r²SCAN run on ZnCuO₂ in I4̄2d finished: total magnetic moment per atom = 0.2 μB per atom
r²SCAN run on Pt₅K₄Ge₃ in R3, NSP calculation finished: mass density = 7.24 g/cc, atomisation energy per atom = 3.99 eV per atom, total DOS at the Fermi energy = 0.31 per eV per atom
G0W0 with spin-orbit coupling run on Ga₂CdGe₂Te₂Br₂ in P3̄m1 finished: calculated band gap = 1.6 eV
r²SCAN run on Mn4Al in P41212 finished: mass density = 5.99 g/cc, atomisation energy per atom = 3.45 eV per atom, total DOS at the Fermi energy = 0.52 per eV per atom
GW (G0W0 from PBE) run on ordered In₀.₅Al₀.₅P in P3m1 finished: calculated Eg^dir = 2.353 eV [observed: In0.5Al0.5P (alloy, F-43m): smallest direct gap 2.61 eV (film, 6e+17 carriers per cm³, p-type cladding layer in laser structure, photoreflectance)]
r²SCAN run on OsZnPb₂O₆ in C2/m finished: total magnetic moment per atom = 0.2 μB per atom
r2SCAN+rVV10 run on LaKTe₄ in P4/nbm (remark: the crystal is unstable) finished: energy release (−ΔE) on reactive uptake of O₂ = 7.07 eV per molecule
GGA-PBEsol run on NaCl-type lanthanum monotelluride, (111) in-plane biaxial strain of -4.5% finished: DOS within ~0.2 eV of EF = 0.601 states/eV per atom, average electron speed at the Fermi level = 6.855 10⁵ m/s, directionally averaged bare plasma frequency = 4.942 eV, free-carrier plasma energy in the ab plane = 4.950 eV, c-axis Drude plasma frequency = 4.926 eV, product of resistivity and electron mean free path, averaged over directions = 14.78 10⁻¹⁶ Ω m²
r2SCAN+D4 run on HfNBr in Pmmn finished: electron density-of-states effective mass = 1.41 m_0, smallest vertical gap to the next band up among states near the conduction band edge = 1.07 eV, lightest principal electron mass = 0.32 m_0, splitting between the lowest and next conduction bands at the conduction band minimum = 1.16 eV, hole DOS mass = 1.36 m_0, minimum splitting between the top two valence bands near the VBM = 0.65 eV
GFN1-xTB (tight binding) run on fluorite-type nickel disilicide, external pressure of 4 GPa finished: softest optical mode frequency at q = 0 (negative if unstable) = 195.9 cm^-1
revPBE run on gamma-zirconium monohydride finished: atomic volume = 13 Å³ per atom [observed: volume 13.01 Å³/atom (diffraction)]
r2SCAN+rVV10 run on Ta₂HS₄ in P6̄m2 (remark: the magnetic order is undecided) finished: max. atomic moment = 0.31 μ_B, net magnetization = 0.07 T, spin polarization ratio at the Fermi energy (absolute value) = 58 %, energy of the lowest non-ferromagnetic order relative to the ferromagnetic state = 0.0 meV per magnetic atom
r2SCAN+rVV10 run on Tl₂TeBr₆ in P4/mnc finished: mass density = 5.79 g/cc, energy relative to the most stable decomposition products = -37 meV atom⁻¹, atomisation energy per atom = 2.47 eV per atom
HSE06 run on Cs2Cu2SnTe4 in C222 finished: calculated band gap = 0.8 eV
r2SCAN+D4 run on As₂Te in P3̄m1 finished: mass density = 6.12 g/cc, energy relative to the most stable decomposition products = 53 meV atom⁻¹, total DOS at the Fermi energy = 0.05 per eV per atom
PBE+D3(BJ) run on 1T-tin diselenide in P3̄m1 finished: atomic volume = 25 Å³ per atom [observed: volume 25.74 Å³/atom (diffraction)]
r²SCAN run on ZrFeS in F4̄3m (remark: without LO-TO splitting) finished: maximum zone-center phonon frequency (no LO-TO splitting) = 278 cm^-1
GGA-PBE run on CsCaAs in P4/nmm finished: mass density = 3.63 g/cc, energy relative to the most stable decomposition products = -99 meV atom⁻¹, atomisation energy per atom = 2.73 eV per atom
GGA-PBEsol run on ZnHg₂Se₃ in P3m1 finished: softest optical mode frequency at q = 0 (negative if unstable) = 20.29 cm^-1
r²SCAN run on magnesium zirconate (MgZrO₃) in R3c finished: total (electronic + ionic) dielectric constant = 18
r²SCAN run on Zn₄CdMgO₆ in P3m1 finished: calculated largest energy gap near the Fermi level = 0.703 eV, calculated ε(lowest unoccupied) − ε(highest occupied) = 0.703 eV
an optimally tuned hybrid with spin-orbit coupling run on SnCaN₂ in R3̄m finished: calculated band gap = 2.8 eV [observed: band gap 2.3 eV (UV-vis diffuse reflectance)]
r2SCAN+U+rVV10 run on FeCrBr4 in P2/c finished: mass density = 4.56 g/cc
HSE06@PBE run on ordered Ga₀.₅Al₀.₅N in P3m1, (0001) in-plane biaxial strain of +3% finished: calculated Eg^dir = 3.731 eV